Task: estimate the MACE-MPA-0 (machine-learned potential) result for Pd₂Pt₅Cd (space group I4/mmm).
Answer: atomic volume 15.9 A^3/atom

Q: What does r2SCAN+rVV10 give for ZnC (space group P6₃/mmc)?
A: The mean net atomic charge of Zn from Bader analysis is 0.01 e and the mean net atomic charge of C from Bader analysis is -0.01 e.

Task: estimate the r2SCAN meta-GGA result for ZnPdZr₂ (space group P4/mmm).
Answer: absorption cross section per unit volume of a small sphere in water from 400 to 700 nm 20 μm²/μm³ and absorption cross section per unit volume of a small sphere in water from 700 to 1350 nm 4.9 μm²/μm³

Task: estimate the r2SCAN+U result for MnH2Se2O8 (space group P21/c).
Answer: Néel transition temperature 18 K, T_MFA 29 K, Curie-Weiss temperature θ_CW -36 K, width of the magnon spectrum 3.2 meV, highest magnon speed 2.1 km/s and slowest magnon speed 0.82 km/s

Task: estimate the r2SCAN meta-GGA result for PtCa₄O₆ (space group R-3c).
Answer: in-plane electron effective mass m*_ab 2.6 m0 and electron effective mass m_e* along the c direction 3.7 m0

Q: What does r2SCAN meta-GGA give for Cu₂AgAsS₄ (space group I-42m)?
A: The orientationally averaged clamped-ion permittivity is 12.05.

Task: estimate the r2SCAN meta-GGA result for Ga₂CaS₄ (space group Cccm).
Answer: calcium phonon band centre 136 1/cm, gallium phonon band centre 184 1/cm and sulfur phonon band centre 250 1/cm

Q: What does r2SCAN meta-GGA give for PuTlO₃ (space group Fd-3m)?
A: The local magnetic moment on Pu is 2.87 Bohr magnetons and the local magnetic moment on O is -0.11 Bohr magnetons.

Task: estimate the HSE06 hybrid DFT result for Ga₄SrO₇ (space group C2/c).
Answer: calculated minimum direct energy gap 4.35 eV, calculated band gap including spin-orbit coupling 4.35 eV, density 4.63 g/cm^3 and decomposition energy ΔE_d (compound minus competing phases) -17 meV atom⁻¹

Task: estimate the r2SCAN meta-GGA result for InPd₂Ce (space group P6₃/mmc).
Answer: atomic volume 21.5 A^3/atom
In experiments on it, the volume is 21.32 Å³/atom (diffraction).

Task: estimate the v2-sregTM result for the (110) surface of HfMnIr2 (space group Fm-3m) (6.7 Å film).
Answer: workfunction 4.65 eV

Q: What does Stillinger-Weber (force field) give for HgCd₂SeTe₂ (space group I-4m2)?
A: The bulk modulus is 46 GPa.

Task: estimate the r2SCAN meta-GGA result for V2CrMn3 (space group P4/mmm).
Answer: absolute value of the nuclear quadrupole coupling constant of chromium 6.65 MHz and frequency of the uppermost Cr NQR line 3.32 MHz

Task: estimate the SCAN+rVV10 result for PbCs₂Te₂ (space group Ibam) (-1.2% equibiaxial strain in (001)).
Answer: calculated E_g 1.78 eV

Task: estimate the DFT-LDA result for a sheet of Ga₂InTeSe₂ (uniaxial strain of +1% in the sheet plane, transverse to the shortest primitive vector) (remark: doubtful).
Answer: electron affinity (EA) 4.13 eV

Q: What does r2SCAN+rVV10 give for CeSr₂LiSe₄ (space group P2/m)?
A: The net spin moment is 0.00 μ_B/atom.

Task: estimate the r2SCAN meta-GGA result for SrPd3Si2 (space group Imma).
Answer: second-order elastic constant C44 50.1 GPa, second-order elastic constant C55 59.3 GPa and second-order elastic constant C66 43.3 GPa

Task: estimate the r2SCAN meta-GGA result for IrCo₇Ti₈ (space group I4/mmm).
Answer: calculated E_g 0.00 eV

Q: What does r2SCAN meta-GGA give for Al₂RaSb₂O₇ (space group R32)?
A: The electric field gradient (EFG) V_zz at radium nuclei is 0.44 ×10²¹ V/m², the Ra-site field-gradient asymmetry parameter is 0.00, the electric field gradient (EFG) V_zz at aluminum nuclei is -0.74 ×10²¹ V/m², the Al-site field-gradient asymmetry parameter is 0.00, the absolute value of the nuclear quadrupole coupling constant of aluminum is 2.62 MHz and the frequency of the uppermost Al NQR line is 0.786 MHz.

Q: What does r2SCAN + spin-orbit coupling give for holes in SnGe₂O₆ (space group C2/c)?
A: The maximum PF/τ at 300 K is 8.5 ×10¹⁰ W/(m K² s), the maximum PF/τ at 600 K is 14 ×10¹⁰ W/(m K² s) and the maximum PF/τ at 900 K is 16 ×10¹⁰ W/(m K² s).

Task: estimate the rVV10 result for Co_Pt in NiPt₃Se₈ (space group R-3m) (substitution level 1/12).
Answer: substitutional energy 0.24 eV

Task: estimate the r2SCAN meta-GGA result for PtGa₂/GaN(0001).
Answer: energy per unit interface area 1.48 J/m2

Task: estimate the r2SCAN meta-GGA result for Rh₃Co₂La₂B₄ (space group Fmmm) (remark: metallic, and in good metals electrons carry most of the heat).
Answer: Pugh's ratio B/G 1.93, longitudinal acoustic velocity 6.05 km/s, transverse wave speed c_T 3.35 km/s, mean acoustic wave velocity 3.73 km/s, characteristic Debye temperature Θ 469 K and minimum lattice thermal conductivity 1.3 W/mK

Task: estimate the HSE06 hybrid DFT result for a random alloy of Ta0.5V1.5O5 (space group C2/c).
Answer: calculated E_g 2.89 eV

Q: What does r2SCAN+rVV10 give for CuBa₂ (space group C2/m) (remark: metallic, and in good metals electrons carry most of the heat)?
A: The characteristic Debye temperature Θ is 110 K and the minimum lattice thermal conductivity is 0.20 W/mK.

Q: What does r2SCAN meta-GGA give for Al₂BaGeS₆ (space group P1)?
A: The bulk modulus is 36 GPa.

Task: estimate the HSE06 + spin-orbit coupling result for electrons in chalcopyrite CdGeP2 (space group I-42d).
Answer: maximum PF/τ at 300 K 22 ×10¹⁰ W/(m K² s), maximum PF/τ at 600 K 65 ×10¹⁰ W/(m K² s) and maximum PF/τ at 900 K 100 ×10¹⁰ W/(m K² s)

Task: estimate the r2SCAN meta-GGA result for RhWTaTi (space group P4mm).
Answer: absorption cross section per unit volume of a small sphere in water from 400 to 700 nm 12 μm²/μm³ and absorption cross section per unit volume of a small sphere in water from 700 to 1350 nm 3.0 μm²/μm³

Task: estimate the HSE06+D3 result for Mg₂P₂Se₆ (space group R-3).
Answer: net spin moment 0.00 μ_B/atom

Q: What does r2SCAN with HSE06 band edges give for C_N in TiMg₄N₄ (space group P-1) (crystallographic site 2i, (x, y, z) = (0.49, 0.81, 0.89))?
A: The E_ZPL (electron capture, initial charge 0) is 1.42 eV, the E_rel (e⁻ capture at q = 0) is 0.53 eV, the average phonon energy for electron capture in charge state 0 is 70 meV and the lower limit of the Huang-Rhys parameter for electron capture at q = 0 is 7.7.

Q: What does r2SCAN meta-GGA give for Mg4RhGa (space group C2/c)?
A: The imaginary part of the dielectric constant due to interband transitions at 3 eV is 8.8 and the imaginary part of the dielectric constant due to interband transitions at 5 eV is 3.0.

Q: What does r2SCAN+rVV10 shifted to the HSE06 gap give for SnU₂Rb₂Te₆ (space group C2/m)?
A: The a-axis refractive index at 589 nm is 0.63, the index of refraction along b at a wavelength of 589 nm is 2.20 and the refractive index at 589 nm normal to the ab plane is 2.50.